Q: What does r²SCAN give for cubic gallium mononitride?
A: The volume is 11.4 Å^3/atom.
In experiments on GaN (P63mc), the volume is 11.52 Å³/atom (diffraction).

Task: estimate the r²SCAN+rVV10 result for NbSrTlS4 [No. 11].
Answer: volume 27.9 Å^3/atom